Measured properties

compound	unit cell volume (measured)
AgF2 (orthorhombic Pbca, Pbca, 12 atoms per cell, single crystal, single-crystal X-ray diffraction)	165.6 Å³, or 13.80 Å³ per atom
GaSe (γ (3R), R3m, hexagonal axes, 12 atoms per cell)	292 Å³, or 24.33 Å³ per atom